r2SCAN+U run on scheelite-type yttrium chromate(V) finished: ω_max = 900 cm^-1, highest LO phonon frequency at Γ = 884 cm^-1, average phonon frequency ⟨ω⟩ = 383 cm^-1, first-moment Debye temperature = 735 K, largest phonon band gap = 173 cm^-1, E_ZPE = 71.3 meV atom⁻¹
r2SCAN meta-GGA run on MoNi3 in Pmmn finished: distance from Ni to its farthest first-shell neighbor = 2.571 angstrom
r2SCAN meta-GGA run on BeCdGe2P4 in #82 finished: average LO phonon energy = 46 meV
r2SCAN+rVV10 run on K2HBr in #62 finished: electron DOS effective mass = 1.0 m0, NC (300 K) = 2.6e+19 cm^-3, ΔE to next CB = 0.00 eV, hole mass = 3.5 m0, density of states effective mass of holes = 4.8 m0, effective valence band density of states (300 K) = 2.6e+20 cm^-3
r2SCAN meta-GGA run on BaNiP in #14 finished: αs (opaque sample) = 55 %, daylight transmission at 10 nm thickness = 44 %, bandwidth of hyperbolic dispersion = 0.00 eV, mean imaginary part of the interband dielectric function from 800 to 2500 nm = 23
HSE06 hybrid DFT run on Sn4SiGe3 in P3m1 finished: mean atomic volume = 28 Å³/atom
r2SCAN meta-GGA run on Ta5VSn2 in #115 finished: nearest-neighbour Ta–V distance = 2.62 angstrom, smallest tantalum–tantalum separation d_min = 2.63 angstrom, nearest-neighbour V–Sn distance = 2.92 angstrom
r2SCAN meta-GGA run on Sc8CO3N3 in #166 finished: electron occupation of the 3d subshell per scandium atom = 1.6, scandium 3d band centre (filled states only, Fermi level at zero) = -3.47 eV, electron occupation of the 2p subshell per carbon atom = 3.4, carbon 2p band centre (filled states only, Fermi level at zero) = -2.90 eV, electron occupation of the 2p subshell per oxygen atom = 5.0, oxygen 2p band centre (filled states only, Fermi level at zero) = -6.35 eV
r2SCAN meta-GGA run on orthorhombic Bi2MoO6 finished: mean atomic volume = 14 Å³/atom [experiment: volume = 13.64 Å³/atom (diffraction)]
r2SCAN meta-GGA run on Ag5In4 in #2 finished: mean atomic volume = 20 Å³/atom
r2SCAN meta-GGA run on NbRhPdPt in #119 finished: bulk modulus K = 252 GPa
r2SCAN+rVV10 with HSE06 band edges run on AgInTeSe in #9, point defect Pm_Ag, at the allowed chemical potentials that minimize its formation energy (remark: further charges may be stable) finished: formation energy (charge +2, Fermi level at VBM) = 1.23 eV, formation energy (charge 0, Fermi level at VBM) = 2.99 eV
HSE06 hybrid DFT run on ordered Hg0.5Cd0.5Se in #160 finished: calculated direct band gap = 0.53 eV, calculated E_gap with SO coupling = 0.41 eV, calculated smallest same-k valence-to-conduction gap with SOC = 0.41 eV
r2SCAN meta-GGA run on ordered Mg3Ga0.5Al0.5 in #38 finished: electron occupation of the 4s subshell per gallium atom = 1.7, gallium 4s band centre (filled states only, Fermi level at zero) = -5.92 eV, electron occupation of the 4p subshell per gallium atom = 3.2, gallium 4p band centre (filled states only, Fermi level at zero) = -2.89 eV, electron occupation of the 3p subshell per aluminum atom = 3.1, aluminum 3p band centre (filled states only, Fermi level at zero) = -2.90 eV
DD-RSH-CAM run on Cu2Al2Te3S in C2, N on Te's site, site 4c at 0.25 0.72 0.76 finished: E(0/-1) - E_VBM = 0.06 eV, E_CBM - E(0/-1) = 2.41 eV
HSE06 hybrid DFT run on Mn5Fe2S8 in #3 finished: calculated direct band gap = 2.05 eV